Computed values

In experiments on unstrained ZnO (P63mc), the volume is 11.90 Å³/atom (298 K, diffraction).
Task: estimate the PET-MAD-S 1.6 (machine-learned potential) result for ZnO in F-43m (+1.2% uniaxial strain along [110]).
Answer: volume 12 Å³/atom

Q: What does r2SCAN+rVV10 give for Li₂PbF₆ (lithium hexafluoroplumbate) in P3̄1m?
A: The E_f is -2.7 eV atom⁻¹.

Task: estimate the PBE result for Rb₂Ge₂H₅Br in P4/mmm.
Answer: E_f 0.0 eV atom⁻¹

Task: estimate the r2SCAN result for Ti4InAlC2 in P-6m2.
Answer: calculated density 5.11 g cm⁻³, signed distance to the hull of all other phases (positive above) 3 meV per atom and density of states at the Fermi level 0.30 per eV per atom